Calculated properties

VNiAs (space group Pnma), +2% uniaxial strain along [100] by PBEsol+DMFT → Sommerfeld parameter γ 3.948 mJ/(mol K²)
Y2CuGe2 (space group #12) by r2SCAN → energy above the convex hull 47 meV atom⁻¹, cohesive energy of the solid 4.78 eV/atom, DOS at the Fermi level 0.42 per eV per atom, Sommerfeld constant without mass enhancement 5.00 mJ/(mol K²), ρ 6.36 g/cm^3
TlScSe2 (space group #166) by r2SCAN+rVV10 → vib. entropy (50 K) 32.0 J/(mol K), vib. entropy (100 K) 74.0 J/(mol K), vib. entropy (200 K) 132.8 J/(mol K), vib. entropy (298 K) 170.4 J/(mol K), vib. entropy (600 K) 238.8 J/(mol K), vib. entropy (1000 K) 289.2 J/(mol K)
Cs3Sb2Br9 (space group #164) by r2SCAN+rVV10 → vib. entropy (50 K) 207 J/(mol K), vib. entropy (100 K) 398 J/(mol K), vib. entropy (200 K) 623 J/(mol K), vib. entropy (298 K) 759 J/(mol K), vib. entropy (600 K) 1001 J/(mol K), vib. entropy (1000 K) 1179 J/(mol K)
MnNi3Se2S2 (space group #35) by PBEsol+DMFT → Sommerfeld parameter γ 9.928 mJ/(mol K²)
Y2Pt9Al (space group #65) by r2SCAN → energy above the convex hull 43 meV atom⁻¹, cohesive energy of the solid 6.15 eV/atom, DOS at the Fermi level 0.49 per eV per atom, Sommerfeld constant without mass enhancement 14.0 mJ/(mol K²), ρ 15.21 g/cm^3, formation enthalpy with spin-orbit coupling -0.880 eV/atom
La2Co2Ni (space group #12) by r2SCAN → energy above the convex hull 68 meV atom⁻¹, cohesive energy of the solid 4.46 eV/atom, DOS at the Fermi level 0.64 per eV per atom, Sommerfeld constant without mass enhancement 7.55 mJ/(mol K²), ρ 7.71 g/cm^3
TiN (space group #194), at 1.5 gigapascals by PBEsol+DMFT → Sommerfeld parameter γ 2.376 mJ/(mol K²); vs experiment: TiN (B1, Fm-3m) at ambient pressure: Sommerfeld coefficient 3.3 mJ/(mol K²) (low-temperature specific heat)
VMo2B2 (space group #127) by r2SCAN → energy above the convex hull 0.0 meV atom⁻¹, cohesive energy of the solid 6.28 eV/atom, DOS at the Fermi level 0.49 per eV per atom, Sommerfeld constant without mass enhancement 5.75 mJ/(mol K²), ρ 8.14 g/cm^3
VCoP2 (space group #26) by r2SCAN → energy above the convex hull 82 meV atom⁻¹, cohesive energy of the solid 4.70 eV/atom, DOS at the Fermi level 0.30 per eV per atom, Sommerfeld constant without mass enhancement 2.88 mJ/(mol K²), ρ 5.78 g/cm^3
V3MnGa (space group #12) by r2SCAN → energy above the convex hull 100 meV atom⁻¹, cohesive energy of the solid 4.19 eV/atom, DOS at the Fermi level 0.39 per eV per atom, Sommerfeld constant without mass enhancement 4.60 mJ/(mol K²), ρ 6.74 g/cm^3
CaBi2O6 (space group #162) by r2SCAN → vib. entropy (50 K) 18.0 J/(mol K), vib. entropy (100 K) 55.8 J/(mol K), vib. entropy (200 K) 132.3 J/(mol K), vib. entropy (298 K) 196.2 J/(mol K), vib. entropy (600 K) 333.9 J/(mol K), vib. entropy (1000 K) 444.6 J/(mol K)
YSc2Al3N6 (space group #156) by PBEsol → frequency of the lowest Γ-point optical mode (negative values denote imaginary frequencies) 103.8 cm^-1, average linear thermal expansion coefficient at 300 K 9.089 ppm/°C, Grüneisen parameter at 300 K 1.963, isobaric heat capacity at 300 K 227.4 J/(mol K), standard entropy at 298.15 K 191.3 J/(mol K)
Mg2AgGa7 (space group P-4m2) by r2SCAN → energy above the convex hull 78 meV atom⁻¹, cohesive energy of the solid 2.64 eV/atom, DOS at the Fermi level 0.25 per eV per atom, Sommerfeld constant without mass enhancement 5.9 mJ/(mol K²), ρ 5.65 g/cm^3
Hf3NbMn4 (space group #47) by r2SCAN → energy above the convex hull 158 meV atom⁻¹, cohesive energy of the solid 4.79 eV/atom, DOS at the Fermi level 0.83 per eV per atom, Sommerfeld constant without mass enhancement 15.60 mJ/(mol K²), ρ 10.59 g/cm^3, formation enthalpy with spin-orbit coupling 0.005 eV/atom
Ta9NbO25 (space group I-4) by r2SCAN → constant-volume heat capacity at 50 K 108 J/(mol K), constant-volume heat capacity at 100 K 290 J/(mol K), constant-volume heat capacity at 200 K 532 J/(mol K), constant-volume heat capacity at 298 K 658 J/(mol K), constant-volume heat capacity at 600 K 798 J/(mol K), constant-volume heat capacity at 1000 K 844 J/(mol K)
ε-NbN by PBEsol+DMFT at 600 K, paramagnetic → DMFT mass renormalization 1.14, electronic specific heat coefficient γ per formula unit from dynamical mean-field theory 3.9 mJ/(mol K²), instantaneous on-site magnetic moment m_inst (DMFT) 1.597 Bohr magnetons, DMFT local moment m_loc on long timescales 0.13 Bohr magnetons, band gap of the paramagnetic state from DMFT 0.0 eV; vs experiment: NbN (Fm-3m): band gap 0 eV (a metal, no gap); NbN (phase not stated): Sommerfeld coefficient 2.6 mJ/(mol K²) (low-temperature specific heat)
MoMnAs (space group #215) by PBEsol+DMFT → Sommerfeld parameter γ 2.463 mJ/(mol K²)
amorphous 75GeO2·25Ta2O5 by r2SCAN+rVV10 (remark: a learned potential made the glass) → S_vib(300 K) 2.33 k_B per atom, phonon zero-point energy 76.4 meV atom⁻¹
BaScSe2F (space group #123) by r2SCAN → constant-volume heat capacity at 50 K 45.0 J/(mol K), constant-volume heat capacity at 100 K 83.5 J/(mol K), constant-volume heat capacity at 200 K 109.5 J/(mol K), constant-volume heat capacity at 298 K 117.0 J/(mol K), constant-volume heat capacity at 600 K 122.5 J/(mol K), constant-volume heat capacity at 1000 K 124.0 J/(mol K)
Sr2PdIrO6 (space group #12) by r2SCAN → vib. entropy (50 K) 19 J/(mol K), vib. entropy (100 K) 64 J/(mol K), vib. entropy (200 K) 154 J/(mol K), vib. entropy (298 K) 226 J/(mol K), vib. entropy (600 K) 380 J/(mol K), vib. entropy (1000 K) 502 J/(mol K)
D022 VPt3, uniaxial [110] strain of +1.5%, laterally clamped by PBEsol+DMFT → Sommerfeld parameter γ 16.904 mJ/(mol K²)
MgNiZn (space group #107) by r2SCAN → energy above the convex hull 105 meV atom⁻¹, cohesive energy of the solid 2.76 eV/atom, DOS at the Fermi level 0.44 per eV per atom, Sommerfeld constant without mass enhancement 3.09 mJ/(mol K²), ρ 5.83 g/cm^3
Ca5Al6O14 (space group Cmc21) by r2SCAN, harmonic → first phonon band gap edge ratio from r2SCAN (upper/lower, 1 when there is no gap) 1.07, zero-point energy EZP from r2SCAN phonons 77.9 meV atom⁻¹, vib. entropy (298 K, r2SCAN) 412 J/(mol K)